DFT results

Calculations on Cs2TiI6O18 (No. 148) (T = 300 K) with r²SCAN yield a median free path (heat carriers) of 13 nm, a median speed (heat carriers) of 1.8 km/s and a median lifetime (heat carriers) of 7.2 ps. Calculations on Sn2K2Si2O7 (No. 164) with r²SCAN yield a rms displacement along one axis at 0 K (K) of 0.061 Å, a rms displacement along one axis at 0 K (Sn) of 0.037 Å, a rms displacement along one axis at 0 K (Si) of 0.042 Å and a rms displacement along one axis at 0 K (O) of 0.061 Å. With optB86b-vdW, we obtain for ilmenite TiMgO3 a lattice constant a of 5.069 Å and a lattice constant c of 13.915 Å. In the lab, it shows a = 5.054, c = 13.898 Å (ilmenite, ceramic, hexagonal setting, X-ray diffraction). With r²SCAN, we obtain for Mn8La21Si7C12 (No. 225) a log moment slope with log volume of 1.19 and a hydrostatic bulk modulus of 66.4 GPa.